{"compound": "tetragonal Cu₂InPd₂Sn", "space_group": "I4mm", "method": "vdW-DF2", "N(E) within ~0.2 eV of EF [states/eV per atom]": 0.425}
{"compound": "tau-MnAl", "space_group": "P4/mmm", "method": "SCAN", "N(E) within ~0.2 eV of EF [states/eV per atom]": 0.512, "mean magnitude of the group velocity on the Fermi surface [10⁵ m/s]": 5.247, "degree of spin polarisation around EF [%]": -47.64, "largest local spin magnetic moment μ_spin [μB]": 2.778, "experimental value": "MnAl (τ, P4/mmm): ordered moment 1.94 μB (for Mn)"}
{"compound": "(110) tetragonal AgCu₉ surface", "space_group": "P4/mmm", "system": "film 3.7 angstroms in thickness", "method": "DFT (LDA)", "remark": "doubtful", "N(E) within ~0.2 eV of EF [states/eV per atom]": 0.221}
{"compound": "hexagonal C₂InPbSc₄", "space_group": "P6̄m2", "method": "WC", "N(E) within ~0.2 eV of EF [states/eV per atom]": 0.461}
{"compound": "rock salt zirconium mononitride", "system": "uniaxial strain ∥ [001]: +2.4%, transverse dimensions constant", "method": "DFT-PBEsol", "N(E) within ~0.2 eV of EF [states/eV per atom]": 0.336, "mean magnitude of the group velocity on the Fermi surface [10⁵ m/s]": 9.970, "polarization-averaged intraband plasma energy [eV]": 8.764, "basal-plane Drude plasma energy ħω_p [eV]": 8.844, "intraband plasma energy for polarisation parallel to the c axis [eV]": 8.601, "direction-averaged ρλ [10⁻¹⁶ Ω m²]": 6.681, "experimental value": "ZrN (Fm-3m): plasma energy 8.07 eV (film, 295 K, Drude-Lorentz fit to published optical spectra), plasma energy 7.35 eV (film, 295 K, Drude-Lorentz fit to published optical spectra)"}
{"compound": "tetragonal InMgSc₂", "space_group": "P4/mmm", "method": "LAK", "N(E) within ~0.2 eV of EF [states/eV per atom]": 0.746, "mean magnitude of the group velocity on the Fermi surface [10⁵ m/s]": 3.092}
{"compound": "orthorhombic Au₂InZr", "space_group": "Pmmm", "method": "DFT (LDA)", "N(E) within ~0.2 eV of EF [states/eV per atom]": 0.591}
{"compound": "orthorhombic CoPdPt₄", "space_group": "Pmmm", "system": "in the PdCoNi₄ lattice", "method": "WC", "N(E) within ~0.2 eV of EF [states/eV per atom]": 1.102, "degree of spin polarisation around EF [%]": -4.25, "largest local spin magnetic moment μ_spin [μB]": 1.416}
{"compound": "tetragonal Au₄Hf", "space_group": "I4/m", "system": "under uniaxial strain of +1% in the [001] direction", "method": "MS1", "N(E) within ~0.2 eV of EF [states/eV per atom]": 0.253, "E_strain [meV atom⁻¹]": 0.374, "longitudinal stress in uniaxial tension (+) or compression (−) [GPa]": 0.716}
{"compound": "TaTiCN", "space_group": "Pmn21", "method": "optB88-vdW", "N(E) within ~0.2 eV of EF [states/eV per atom]": 0.294}
{"compound": "(100) orthorhombic Pd₃Ta surface", "space_group": "Pmmn", "system": "film 4.5 angstroms in thickness", "method": "HISS", "N(E) within ~0.2 eV of EF [states/eV per atom]": 0.424}
{"compound": "triclinic CuNb₂OS₅", "space_group": "P1", "system": "under uniaxial strain of +1.5% in the [010] direction", "method": "hybrid DFT (HSE06)", "N(E) within ~0.2 eV of EF [states/eV per atom]": 0.197, "E_strain [meV atom⁻¹]": 0.737, "longitudinal stress in uniaxial tension (+) or compression (−) [GPa]": 0.763}
{"compound": "hexagonal AuCu₆Sn", "space_group": "P6̄m2", "method": "HISS", "N(E) within ~0.2 eV of EF [states/eV per atom]": 0.255}
{"compound": "tetragonal Sn₂YZn", "space_group": "P4/nmm", "system": "under uniaxial strain of +1.2% in the [100] direction", "method": "vdW-DF2", "N(E) within ~0.2 eV of EF [states/eV per atom]": 0.417}
{"compound": "IrMoTaTi", "system": "thin film exposing the (110) face, approximately 9 Å thick, with Rh on the outermost Ir sites", "method": "DFT (r2SCAN)", "N(E) within ~0.2 eV of EF [states/eV per atom]": 0.638}
{"compound": "TiWPtSi3", "space_group": "Amm2", "method": "DFT (r2SCAN)", "N(E) within ~0.2 eV of EF [states/eV per atom]": 0.538}
{"compound": "hexagonal tungsten carbide", "system": "uniaxial strain ∥ [0001]: +2.4%, transverse dimensions constant", "method": "WC", "N(E) within ~0.2 eV of EF [states/eV per atom]": 0.138}
{"compound": "SbSe2", "space_group": "P-3m1", "method": "r²SCAN+rVV10", "N(E) within ~0.2 eV of EF [states/eV per atom]": 0.529, "mean magnitude of the group velocity on the Fermi surface [10⁵ m/s]": 4.785}
{"compound": "trigonal InNi₂PdSb", "space_group": "P3m1", "system": "(0001) plane strained biaxially by +2%", "method": "HISS+SOC", "N(E) within ~0.2 eV of EF [states/eV per atom]": 0.362, "E_strain [meV atom⁻¹]": 11.85, "⟨σ∥⟩ (tension positive) [GPa]": 5.587}
{"compound": "TiTaCoAl5", "space_group": "P4/mmm", "system": "on the lattice of TiTaNbAl5", "method": "DFT-PBEsol", "N(E) within ~0.2 eV of EF [states/eV per atom]": 0.761, "degree of spin polarisation around EF [%]": -7.56, "largest local spin magnetic moment μ_spin [μB]": 1.377}
{"compound": "orthorhombic CLa₃Sn", "space_group": "Imm2", "system": "in the La₃SnO lattice", "method": "hybrid DFT (HSE06)", "N(E) within ~0.2 eV of EF [states/eV per atom]": 0.595}
{"compound": "V5Al3", "space_group": "I-4m2", "system": "(100) surface, 3.7 Å film", "method": "WC", "N(E) within ~0.2 eV of EF [states/eV per atom]": 1.061}
{"compound": "LaSb", "system": "(110) film, about 15 Å thick, with Lu for the outermost La", "method": "hybrid DFT (HSE06)", "N(E) within ~0.2 eV of EF [states/eV per atom]": 0.435}
{"compound": "tetragonal AsGeNi₂Y", "space_group": "I4mm", "system": "in the YNi₂GeP lattice", "method": "rSCAN", "N(E) within ~0.2 eV of EF [states/eV per atom]": 0.412}
{"compound": "CrIrNi", "system": "thin film exposing the (010) face, thickness: approx. 8 Å, indexing: ordered cell, substitution: W for outermost Cr", "method": "MS1", "N(E) within ~0.2 eV of EF [states/eV per atom]": 0.746}
{"compound": "trigonal MoS₆TaTi", "space_group": "P3m1", "method": "LDA+SOC", "N(E) within ~0.2 eV of EF [states/eV per atom]": 0.440}
{"compound": "Mn6CO2", "space_group": "P-31m", "system": "at 10 GPa", "method": "optB88-vdW", "N(E) within ~0.2 eV of EF [states/eV per atom]": 1.025, "degree of spin polarisation around EF [%]": 17.61, "largest local spin magnetic moment μ_spin [μB]": 2.034}
{"compound": "orthorhombic cobalt monoboride", "space_group": "Pnma", "system": "(001) in-plane biaxial strain of +1.6%, no out-of-plane cell relaxation", "method": "rev-vdW-DF2", "N(E) within ~0.2 eV of EF [states/eV per atom]": 0.252, "E_strain [meV atom⁻¹]": 8.002, "⟨σ∥⟩ (tension positive) [GPa]": 10.18}
{"compound": "NbW4Mo", "space_group": "Cmm2", "method": "HISS", "N(E) within ~0.2 eV of EF [states/eV per atom]": 0.329}
{"compound": "CoFe7", "space_group": "Fm-3m", "method": "r²SCAN+rVV10", "N(E) within ~0.2 eV of EF [states/eV per atom]": 0.848, "degree of spin polarisation around EF [%]": -72.25, "largest local spin magnetic moment μ_spin [μB]": 2.900}
{"compound": "monoclinic molybdenum diarsenide", "space_group": "C2/m", "system": "(001) plane strained biaxially by -1.6%", "method": "r²SCAN+SOC", "N(E) within ~0.2 eV of EF [states/eV per atom]": 0.276}
{"compound": "monoclinic CGe₃Si₂SnZr", "space_group": "Cm", "method": "DFT (r2SCAN)", "N(E) within ~0.2 eV of EF [states/eV per atom]": 0.112}